1. Mo2CoB2 (space group Immm): DFT (r2SCAN) plasma energy 4.14 eV, rms electron group velocity at E_F 3.52 ×10⁵ m/s, figure of merit ρ_0λ 10.7 ×10⁻¹⁶ Ω m², minimum plasma energy ħω_p 3.63 eV, ω_p,max 4.70 eV, resistivity–mean free path product along the best axis 8.83 ×10⁻¹⁶ Ω m²
2. tetragonal NaTl₂Ni₂F₇ (space group I4/mmm): r²SCAN+U electron density-of-states effective mass 2.4 m_e, CB effective density of states at 300 K 9.1e+19 cm^-3, CB1–CB2 separation within the CBM spin channel 0.00 eV, hole mass 2.0 m_e, hole DOS mass m_dh 5.9 m_e, hole effective density of states (Nv) at 300 K 3.6e+20 cm^-3
3. B2 HfRu (space group Pm-3m): DFT-PBE cell parameter a 3.248 Å [observed: a = 3.225 Å (diffraction)]
4. monoclinic Ga₂Te₃ (space group Cc), Si atom occupying a Ga lattice site, Wyckoff position 4a (0.03, 0.25, 0.5): r²SCAN+rVV10 with HSE06 band edges (remark: further charges may be stable) ZPL position for hole capture by a center of charge -1 0.91 eV, structural relaxation energy after a defect of charge -1 captures a hole 0.67 eV
5. triclinic Zr₁₃S₂₄ (space group P1̄): DFT (r2SCAN) mean Bader atomic volume of zirconium 12.7 Å^3, mean Bader atomic volume of sulfur 28.6 Å^3
6. NiCr3O6 (space group R3): r²SCAN+U ratio of bulk modulus to shear modulus 2.32, longitudinal sound velocity v_L 8.17 km s⁻¹, sound velocity v_T (shear mode) 4.27 km s⁻¹, average sound velocity 4.78 km s⁻¹, Debye temperature 669 K, amorphous limit of the lattice thermal conductivity 2.1 W m⁻¹ K⁻¹
7. orthorhombic Rb₃ClF₂ (space group Immm): r²SCAN+rVV10 shifted to the HSE06 gap energy at which direct absorption first reaches 1 per micrometre 6.64 eV, calculated onset–gap separation (E_onset − E_gap) 0.24 eV, energy at which direct absorption first reaches 10 per micrometre 7.39 eV, direct-transition absorption coefficient α(589 nm) 0.00 per μm, ideal solar cell efficiency for a 0.5 μm thick absorber with direct absorption only 0.0 %
8. C4H14I6N2Pb (space group P21/c): r²SCAN+rVV10 calculated band gap 2.50 eV
9. BaCrO4 (space group Pnma): optB86b-vdW cell volume per atom 15.2 A^3/atom [observed: volume = 15.38 Å³/atom (diffraction)]
10. glassy AsSbSe (atomic ratio As:Sb:Se = 27:23:50): r²SCAN with HSE06's shift (remark: a learned potential made the glass; this method failed a lab check: Tauc gap, between like materials) calculated band gap energy by the Tauc method 1.200 eV
11. ordoñezite (ZnSb₂O₆), holes: r²SCAN with spin–orbit coupling maximum power factor per unit relaxation time (PF/τ) at 300 K 40 ×10¹⁰ W/(m K² s), maximum power factor per unit relaxation time (PF/τ) at 600 K 64 ×10¹⁰ W/(m K² s), maximum power factor per unit relaxation time (PF/τ) at 900 K 70 ×10¹⁰ W/(m K² s)
12. monoclinic Na₅IrO₆ (space group C2/m): DFT (r2SCAN) iridium 5d density of states at the Fermi energy per eV per iridium atom 1.67, oxygen 2p density of states at the Fermi energy per eV per oxygen atom 0.51
13. cubic TaCo₂ (space group Fd3̄m), non-spin-polarized: DFT-PBEsol density of states N(E) averaged over approximately E_F ± 0.2 eV 1.546 states/eV per atom, energy relative to the ferromagnetically initialized state 3.59 meV per Co atom
14. trigonal Sr₃Mn₂WO₉ (space group P3̄m1): r²SCAN+U reflectivity (450 nm) 10 %, reflectivity (550 nm) 16 %, reflectivity (633 nm) 24 %, reflectivity (650 nm) 24 %
15. (101̄0)-oriented trigonal Cd₂ZnSe₃ surface (space group P31m), d_slab = 6.3 Å: DFT (r2SCAN) surface energy 0.34 J m-2
16. hexagonal V₂AlC(0001) on top of α-SrTa₂O₆(100): r²SCAN+rVV10 with HSE06 band edges (remark: this method failed a lab check: a barrier's change between two metals on one substrate) Φ_Bn 0.58 eV, Φ_Bp 4.22 eV